DFT (r2SCAN) predicts that Ti$_{2}$WC$_{3}$ [#194] has a calculated band gap of 0.00 eV.

r2SCAN+rVV10 predicts that RbK2Au3As2 [R-3m] has a calculated band gap of 1.12 eV.

BLYP gives Na$_{8}$Tl$_{2}$ClF$_{7}$Br$_{2}$ [#6] a calculated band gap of 0.60 eV.

hybrid DFT (HSE06) gives rhombohedral Al4C3 [R-3m] (+0.8% uniaxial strain along [0001]) a calculated band gap of 2.18 eV. As measured, unstrained Al4C3 (R-3m) has a band gap of 2.3 eV (single crystal, optical absorption).

DFT-PBEsol gives tetragonal TlInTe$_{2}$ a calculated band gap of 0.15 eV. In the lab, it shows a band gap of 0.86 eV (indirect).

DFT (r2SCAN) predicts that BiHg$_{2}$Zr$_{4}$N$_{3}$ [#164] has a calculated band gap of 0.00 eV.

hybrid DFT (HSE06) gives InSbBr6 [C2] a calculated band gap of 2.87 eV.

HSE06+D3(BJ)-ATM gives hexagonal BaTiO3 [P63/mmc] (-1% uniaxial strain along [1-100]) a calculated band gap of 3.29 eV. Experimentally, unstrained BaTiO3 (P4mm) has a band gap of 3.23 eV.